Simulation summary

CaSb3O4Br3 in I4mm was studied in HSE06, where its calculated band gap Eg equals 1.7 eV. Within HSE06, RbKInP in No. 186 (lattice parameters set to RbKNaP values) is found to have an average nearest-neighbor distance of 3.247 Å and a mean bond length between the In site and its 3 nearest neighbours of 3.110 Å. Within r2SCAN, GdCo4Sn6 in No. 121 is found to have a G of 56 GPa and a Young's modulus of elasticity of 143 GPa. CaCoIrB2 in No. 119 was studied in r2SCAN, where its nearest-neighbour Co–B distance equals 2.04 Å, its nearest-neighbour Ir–B distance equals 2.04 Å and its nearest-neighbour Ca–Co distance equals 3.09 Å. Ba2CeInSe5 in No. 36 was studied in r2SCAN+rVV10, where its hull distance equals 0.0 meV/atom, its cohesive energy (E_coh) equals 4.70 eV atom⁻¹ and its ρ equals 5.57 g/cm^3. Within r2SCAN+rVV10, gallium trichloride in No. 148 is found to have an energy gain upon hole self-trapping of 0.87 eV and a hole polaron level depth (ε_pol − E_VBM) of 2.73 eV. Within r2SCAN, MnOsSi2 in P21 is found to have a mean bond length between the Os site and its 13 nearest neighbours of 2.698 Å. Within r2SCAN, SrZnAl in P-6m2 is found to have a heat of formation of -0.2 eV atom⁻¹. ScIn5 in No. 65 was studied in r2SCAN, where its ρλ product along the least favorable axis equals 12.9 ×10⁻¹⁶ Ω m². An antimony dopant on a bismuth site (Sb_Bi) in BiAlO3 in No. 99 (substitution level 1/8) was studied in HSE06, where its a equals 3.607 Å, its unit-cell edge length c equals 4.525 Å, its doped-site bond distance d_avg, averaged over the 4 nearest neighbours equals 2.136 Å and its per-atom volume change ΔV/V0 equals -0.122 %. Mobile holes (h⁺) in Ba2Sb2O2Se3 in No. 12 was studied in r2SCAN+SOC (remark: The undoped crystal's own electrons and holes change the coefficient by 10 μV/K or more up to 10¹⁸ per cm³ at 900 K, and the second set's often at heavier doping and lower temperature too. Those values hang on the gap, and on giving electrons and holes the same relaxation time. r2SCAN usually makes a gap too narrow. HSE06 gives these bands a gap of 1.39 eV), where its thermoelectric power at 900 K and a carrier density of 1e+18 cm⁻³ equals 622 uV/K, its thermoelectric power at 900 K and a carrier density of 1e+19 cm⁻³ equals 457 uV/K, its thermoelectric power at 900 K and a carrier density of 1e+20 cm⁻³ equals 266 uV/K and its thermoelectric power at 900 K and a carrier density of 1e+21 cm⁻³ equals 99 uV/K. Within PBEsol, Ti3Pt3Ge2Si in No. 44 (-1.6% equibiaxial strain in (001)) is found to have a mh* (harmonic average over directions) of 0.692 mₑ, a strain-induced change in total energy of 5.614 meV/atom and a half-trace of the in-plane stress tensor (compression negative) of -3.207 GPa. HfPd in No. 129 was studied in HSE06, where its bulk modulus K equals 143 GPa. Within HISS, Ru2Ir in P-6m2 (remark: without LO-TO splitting) is found to have a highest phonon wavenumber at q = 0 (without LO–TO splitting) of 272 1/cm. Within r2SCAN+SOC, YAuGe in P63mc (remark: The undoped crystal's own electrons and holes change the coefficient by 10 μV/K or more up to 10²⁰ per cm³ at 300 K, up to 10²⁰ at 600 K and up to 10²⁰ at 900 K, and the second set's often at heavier doping and lower temperature too. Those values, of which some even have their sign reversed, hang on the overlap, and on giving electrons and holes the same relaxation time. r2SCAN can close a real gap. HSE06 gives these bands no gap) is found to have a σaa/τ at zero doping and T = 300 K of 32 ×10¹⁸ per Ω m s, a σaa/τ at zero doping and T = 600 K of 38 ×10¹⁸ per Ω m s, a σaa/τ at zero doping and T = 900 K of 45 ×10¹⁸ per Ω m s, a σc/τ (undoped, 300 K) of 13 ×10¹⁸ per Ω m s, a σc/τ (undoped, 600 K) of 17 ×10¹⁸ per Ω m s and a σc/τ (undoped, 900 K) of 23 ×10¹⁸ per Ω m s. Within r2SCAN, Li3Er2YSe6 in No. 12 is found to have a nearest-neighbour Li–Se distance of 2.82 Å, a nearest-neighbour Er–Se distance of 2.83 Å and a nearest-neighbour Y–Se distance of 2.85 Å. Ba3SnO4 in No. 31 was studied in r2SCAN, where its occupation n_5p per Ba atom equals 5.8, its occupied Ba 5p band center relative to the valence band maximum equals -12.12 eV, its occupation n_5s per Sn atom equals 1.4, its occupied Sn 5s band center relative to the valence band maximum equals -5.02 eV, its occupation n_5p per Sn atom equals 1.5 and its occupied Sn 5p band center relative to the valence band maximum equals -2.77 eV. aluminum antimonide in No. 216 was studied in r2SCAN, where its ρ equals 4.19 g/cm^3, its E_hull (compound itself excluded from the hull) equals -270 meV/atom and its cohesive energy (E_coh) equals 3.34 eV atom⁻¹. In the lab, it shows a density of 4.26 g/cm³ (cubic, 298 K) and a cohesive energy of 3.3 eV per atom (zincblende). Within r2SCAN+rVV10 shifted to the HSE06 gap, barium titanium sulfide in No. 11 is found to have an index of refraction at 589 nm almost perpendicular to the ab-plane of 2.74, a refractive index at 589 nm in a direction 5° from the a axis of 2.88 and a refractive index n along [010] at λ = 589 nm of 3.97. As measured, BaTiS3 (P63/mmc) has a refractive index of 2.61 (in the basal plane, polarised FTIR with ellipsometry). Cr(110) on HfO2(110) (polar orthorhombic hafnia structure) was studied in r2SCAN+rVV10 (remark: this method failed a lab check: a work of adhesion's change between two substrates), where its interfacial cleavage energy equals 2.26 J m⁻², its effective work of adhesion min(W_sep, 2γ_metal) equals 2.26 J m⁻² and its contact angle θ equals 106 °. Within PET-OMat-S (machine-learned potential), VFeRhPt in Pmmm (+1% uniaxial strain along [001]) is found to have a volume of 14 Å³ per atom. N-type carriers in carbon in No. 227 was studied in HSE06+SOC, where its thermoelectric power at 600 K and a carrier density of 1e+18 cm⁻³ equals -643 uV/K, its thermoelectric power at 600 K and a carrier density of 1e+19 cm⁻³ equals -445 uV/K, its thermoelectric power at 600 K and a carrier density of 1e+20 cm⁻³ equals -251 uV/K and its thermoelectric power at 600 K and a carrier density of 1e+21 cm⁻³ equals -91 uV/K. Within r2SCAN-L, neodymium ditelluride in No. 129 is found to have a heat of formation of -1.4 eV atom⁻¹. The (02-21) facet of Rh2Te6O15 in No. 148 was studied in r2SCAN+rVV10, where its E_vac − E_VBM equals 5.1 eV.